PBEsol+D3(BJ) predicts that zincblende BN (+1% biaxial strain in the (001) plane, other dimensions held) has a calculated smallest direct gap of 8.676 eV. In the lab, BN (hexagonal (layered), P63/mmc) shows a smallest direct gap of 6.42 eV (film, 300 K, photocurrent excitation spectroscopy).
DFT-r2SCAN predicts that Pd2As (Fm-3m) has a formation energy of -0.32 eV per atom.
DFT-PBEsol predicts that RuTiCN (P3m1) (on the lattice of TiHfCN) has a density of states within about 0.2 eV of the Fermi level of 0.581 states/eV per atom, a mean Fermi velocity of 3.188 10⁵ m/s, a Drude plasma energy (mean over directions) of 4.306 eV, a Drude plasma energy (in the basal plane) of 4.380 eV, a Drude plasma energy (along c) of 4.156 eV and a resistivity times mean free path, ρλ (mean over directions) of 9.831 10⁻¹⁶ Ω m².
DFT-PBEsol gives kotulskite (PdTe) (+0.75% biaxial strain in the (0001) plane) a resistivity from phonons at 300 K (in the basal plane) of 24.71 μΩ cm, a resistivity from phonons at 300 K (along c) of 17.07 μΩ cm, an electron-phonon coupling constant λ of 0.650 and an electrons' mean free path at 300 K of 5.516 nm. Experimentally, unstrained PdTe (NiAs-type hexagonal, P63/mmc) has a resistivity of 61.7 μΩ cm (single crystal, 300 K, four-probe resistivity). Experimentally, unstrained PdTe (P63/mmc) has an electron–phonon coupling constant of 0.7 (polycrystal, by McMillan's formula, McMillan formula from Tc and a Debye temperature of 200 K).
r2SCAN+rVV10 gives SnPbSeS (Pmc2_1) a density of 6.78 g/cm³, an energy above competing phases of 29 meV/atom and a cohesive energy of 3.65 eV/atom.
r2SCAN+rVV10 predicts that CsLuO2 (P-3m1) has a density of 8.04 g/cm³, an energy above competing phases of 62 meV/atom and a cohesive energy of 5.65 eV/atom. As measured, CsLuO2 (phase not stated) has a density of 7.8 g/cm³.
GLLB-SC predicts that rocksalt SrS (Fm-3m) (+3.6% biaxial strain in the (001) plane, other dimensions held) has a hole mass (harmonic mean over directions) of 0.688 m_e.
DFT-r2SCAN gives NiYGe2 (Immm) a density of 6.95 g/cm³, an energy above competing phases of 14 meV/atom, a cohesive energy of 4.86 eV/atom and a states at Fermi level of 0.37 per eV per atom.
DFT (LDA) gives Mg2Si (Fm-3m) a volume of 20.8 Å³ per atom. Experimentally, it has a volume of 21.34 Å³/atom (diffraction).
DFT-r2SCAN gives Ba2SmSbO6 (Fm-3m) (remark: 4f levels left out) a calculated band gap of 4.74 eV.
DFT-r2SCAN gives Cu7Si3 (Im-3m) a density of 6.63 g/cm³, a cohesive energy of 3.99 eV/atom and a states at Fermi level of 0.225 per eV per atom.
r2SCAN+U predicts that CrFeLiF6 (P4_2nm) (remark: the magnetic order is undecided) has a largest atomic moment of 3.47 μB, a magnetisation of 0.12 T and a lead of parallel spins over the best other order of -10 meV per magnetic atom.